Calculated properties

formula & space group & system & lab value & method & result \\
\hline
HfTi3O8 & Pmmm & -0.8% uniaxial strain along [010] & - & DFT-r2SCAN & computed minimum direct band gap 2.234 eV \\
KYS$_2$ & R$\bar{3}$m & - & - & DFT-PBE & ε$_s$ 12.4 \\
Pt$_4$Zn$_3$Ge$_5$ & P$\bar{4}$3m & - & - & DFT-r2SCAN & crystal density 10.55 g/cm3; energy relative to competing phases 29 meV per atom; cohesive energy E$_c$ 4.25 eV per atom; DOS at E$_F$ 0.37 per eV per atom \\
Pb$_3$WO$_6$ & R3 & - & - & DFT-HSE06 & computed energy gap 3.15 eV \\
SrAlCH & P3m1 & - & - & DFT-r2SCAN & crystal density 3.78 g/cm3; energy relative to competing phases 179 meV per atom; cohesive energy E$_c$ 4.04 eV per atom \\
CsK$_3$H$_4$ & Pm$\bar{3}$m & - & - & DFT (LDA) & harmonic mean of the directional hole effective masses 0.664 m_e; polycrystalline shear modulus in the Voigt-Reuss-Hill approximation 10.52 GPa; Young's modulus (Voigt–Reuss–Hill average) 25.84 GPa; highest zone-center phonon frequency of the computed cell 772.4 cm^-1; KH–CsH mixing energy (Fm$\bar{3}$m endmembers as reference) 39.57 meV per atom; Poisson's ratio (Hill) 0.228 \\
KCuTe & P6$_3$/mmc & element: Cu & - & r2SCAN+rVV10, harmonic & r2SCAN frequency of the lowest optical mode at Γ (negative values denote imaginary frequencies) 45 cm^-1; highest zone-centre mode frequency from r²SCAN, neglecting LO–TO splitting 183 cm^-1; r2SCAN frequency of the softest cell-doubling mode (imaginary shown as negative) 30 cm^-1; r²SCAN minimum phonon frequency (negative if imaginary, otherwise set to 0) 0 cm^-1; ω$_{max}$ (r2SCAN) 194 cm^-1; average phonon frequency (r2SCAN) 115 cm^-1 \\
Li$_4$HI$_3$ & Pm$\bar{3}$m & - & - & vdW-DF-cx & average electron effective mass 0.50 m_e \\
BiSb3Se2Te4 & Pm & sheet, 1 layer & - & PBE+D3(BJ) & valence band maximum below the vacuum level 4.98 eV \\
KSrNi4As4 & Cmmm & - & - & r2SCAN+rVV10 & largest plasma energy ħω_p along any direction 4.77 eV; range of the plasma energy ħω_p over all directions (highest minus lowest) 2.43 eV \\
HfZrAlN3 & P3m1 & on the lattice of HfZrCrN3 & - & HSEsol & computed energy gap 0.00 eV \\
HfFe$_4$Si$_2$ & P4$_2$/mnm & NM calculation & - & DFT-r2SCAN & formation energy -0.15 eV per atom \\
tetragonal lead titanium oxide & P4mm & 12 GPa & PbTiO3 (P4mm) at ambient pressure: volume = 12.66 Å³/atom (90 K, diffraction) & PET-MAD-S 1.6 (machine-learned potential) & atomic volume 11.6 Å^3/atom \\
Hf$_3$N$_2$S & P$\bar{6}$m2 & - & - & DFT-r2SCAN & atomic volume 13.3 Å^3/atom \\
wurtzite gallium(III) nitride & - & +2% uniaxial deformation along [0001], cell otherwise fixed & unstrained GaN (2H, P63mc): static permittivity = 8.9 & DFT-PBEsol & ε$_s$ 10.8 \\
TiAl$_2$ & I4/mmm & - & TiAl2 (Cmmm): volume = 16.09 Å³/atom (diffraction) & DFT-PBEsol & atomic volume 15.9 Å^3/atom \\